Laboratory data

compound & method & unit cell volume \\
\hline
H17PtC6N3Cl2O5 (P-1, Z = 2, 100 K, diffraction) & experiment & 673.4 Å³, or 9.90 Å³ per atom \\
BN (cubic (fcc), F-43m, 8 atoms per cell) & experiment & 47.24 Å³, or 5.91 Å³ per atom \\
Nb3Sb (A15, Pm-3n, Z = 2) & experiment & 145.7 Å³, or 18.21 Å³ per atom \\
Co (Fm-3m, 4 atoms per cell, diffraction) & experiment & 44.52 Å³, or 11.13 Å³ per atom \\
GaMo4Se8 (F-43m, 52 atoms per cell, 300 K, X-ray powder diffraction) & experiment & 1053 Å³, or 20.26 Å³ per atom \\
CsBrO3 (G0_7 type, R3m, hexagonal axes, 15 atoms per cell) & experiment & 296.5 Å³, or 19.77 Å³ per atom \\
S4N2 (P42nm, 24 atoms per cell, single crystal, 278 K, X-ray diffraction) & experiment & 485.5 Å³, or 20.23 Å³ per atom \\
KMgP3O9 (P-6c2, 28 atoms per cell, diffraction) & experiment & 369.2 Å³, or 13.19 Å³ per atom \\